Crystal, Symmetry, System, Method, Result, experimental value
YRh2Ga3, P6/mmm, -, r2SCAN meta-GGA, cell parameter a 5.346 Å; cell length c 4.096 Å; mass density 8.254 g/cm^3; mean nearest-neighbour distance 2.651 Å, -
wolframite-type MgMoO4, -, -, r²SCAN+rVV10, cell parameter a 4.675 Å; lattice constant b 5.676 Å; cell length c 4.873 Å; interaxial angle β 89.93 degrees, -
Ti2NbIn, P4/mmm, -, r2SCAN meta-GGA, cell parameter a 3.361 Å; cell length c 6.479 Å, -
Pd2Ta, Cmcm, -, DFT (PBEsol), cell parameter a 8.359 Å; lattice constant b 4.730 Å; cell length c 4.706 Å; mass density 14.06 g/cm^3; mean nearest-neighbour distance 2.694 Å; shortest Ta–X distance (X in the first shell) 2.694 Å, -
Ga6InP4Sb3, Cm, +1.5% axial strain in the [010] direction, r2SCAN meta-GGA, cell parameter a 13.64 Å; lattice constant b 4.152 Å; cell length c 12.18 Å; mass density 4.942 g/cm^3; mean nearest-neighbour distance 2.438 Å; shortest P–X distance (X in the first shell) 2.352 Å, -
Au8In2Bi, P-1, -1.6% biaxial strain in the (100) plane, r2SCAN meta-GGA, cell parameter a 5.477 Å; lattice constant b 5.628 Å; cell length c 7.892 Å; mass density 14.89 g/cm^3; mean nearest-neighbour distance 2.815 Å; shortest Au–X distance (X in the first shell) 2.736 Å, -
HfN6Ta3Zr2, P3m1, "ruthenium dopant on a tantalum site (RuTa) (site 1 of 3), 1 out of 12", r2SCAN meta-GGA, cell parameter a 3.061 Å; cell length c 16.56 Å; relative change in volume per atom 0.352 %, -
CdCl6Na2Sn, R3, -, HSE06 hybrid DFT, cell parameter a 7.005 Å; cell length c 18.88 Å, -
AuInMg, F-43m, "cadmium dopant on an indium site (CdIn), 1 out of 16", r2SCAN meta-GGA, cell parameter a 6.454 Å; avg. dopant–NN distance (4 neighbors) 2.818 Å; relative change in volume per atom -0.022 %, -
MoPd, Pmma, -, r2SCAN meta-GGA, cell parameter a 4.460 Å; lattice constant b 2.718 Å; cell length c 4.956 Å; mass density 11.18 g/cm^3; mean nearest-neighbour distance 2.718 Å; shortest Pd–X distance (X in the first shell) 2.718 Å, -
Cu2Se3Si, Cc, under biaxial strain of +2.25% in the (010) plane, r2SCAN meta-GGA, cell parameter a 6.827 Å; lattice constant b 11.55 Å; cell length c 6.829 Å; mass density 5.099 g/cm^3; mean nearest-neighbour distance 2.334 Å; shortest Si–X distance (X in the first shell) 2.270 Å, "Cu2Se3Si (Cc): a = 6.669, b = 11.797, c = 6.633 Å (single crystal, single-crystal X-ray diffraction, on the paper's own axes); unstrained Cu2Se3Si (β, monoclinic, Cc): density = 5.237 g/cm³ (X-ray density)"
Hf2ScZn9, C2/m, -, r2SCAN meta-GGA, cell parameter a 8.968 Å; lattice constant b 5.175 Å; cell length c 8.712 Å, -
CsCl-type FeSi, -, -, r2SCAN meta-GGA, cell parameter a 2.727 Å; mass density 6.873 g/cm^3; mean nearest-neighbour distance 2.362 Å; mean Si–neighbor distance (8 nearest neighbors) 2.362 Å, "FeSi (Pm-3m): a = 2.77 Å (film, X-ray diffraction); FeSi (cubic, P213): density = 6.1 g/cm³ (298 K)"
Al8CaCdO14, C2, -0.75% axial strain in the [010] direction, r2SCAN meta-GGA, cell parameter a 12.76 Å; lattice constant b 8.804 Å; cell length c 5.438 Å; mass density 3.346 g/cm^3; mean nearest-neighbour distance 1.791 Å; shortest O–X distance (X in the first shell) 1.723 Å, -
rock-salt PbTe, Fm-3m, -, SCAN, cell parameter a 6.494 Å, "a = 6.454 Å (fcc, 298 K)"
Cu2NiSn, Fm-3m, -, BLYP, cell parameter a 6.214 Å, a = 5.958 Å (Cu2MnAl type)